Simulation summary

1. ScNbMnFe (P4_2/mmc): LDA (VWN) density of electronic states g(E) within roughly 0.2 eV on either side of the Fermi level 1.066 states/eV per atom, largest atomic spin magnetic moment 0.000 Bohr magnetons
2. AgBiO3 (C2/m): r2SCAN V/N 15.3 Å³ per atom [measured: AgBiO3 (R-3): volume = 14.81 Å³/atom (diffraction)]
3. La3Mn2Sb3O14(11-20) surface (R-3m), terminated by half a layer of La2Sb2 over 2 O: r²SCAN+U change in distance of the outermost La atoms from the slab midplane on relaxation -0.19 angstrom, change in distance of the outermost Sb atoms from the slab midplane on relaxation -0.20 angstrom
4. NaUO2(CO3) (Pmn2_1): r²SCAN+U NN C–O separation 1.27 angstrom, NN U–O separation 1.84 angstrom, NN Na–O separation 2.37 angstrom
5. BeCN2 (I-42d), point defect Li_Be, at the chemical potentials of the host's decomposition phases: r²SCAN with HSE06 band edges (remark: further charges may be stable) formation energy (charge +2, Fermi level at VBM) 2.03 eV, formation energy (charge +1, Fermi level at VBM) 2.82 eV, formation energy (charge 0, Fermi level at VBM) 1.84 eV, formation energy (charge -1, Fermi level at VBM) 3.18 eV
6. amorphous Si67Zr17Al9Mg7 oxynitride with 28% N: r²SCAN+rVV10 (remark: a learned potential made the glass; this method failed its lab check; its conductivities tend to be low) Allen-Feldman thermal conductivity at 300 K 0.940 W/mK, D_th at 300 K 0.453 mm²/s
7. ZrNiB4 (Cmmm): r2SCAN absorptive part of the interband relative permittivity at 0.5 eV 64, absorptive part of the interband relative permittivity at 0.75 eV 40, absorptive part of the interband relative permittivity at 1 eV 30, absorptive part of the interband relative permittivity at 1.25 eV 24, absorptive part of the interband relative permittivity at 1.5 eV 19, absorptive part of the interband relative permittivity at 2 eV 16
8. Ba2Cu3O5 (Immm), (010) surface, 7.9 Å film: r²SCAN+rVV10 surface energy per unit area 1.04 J/m^2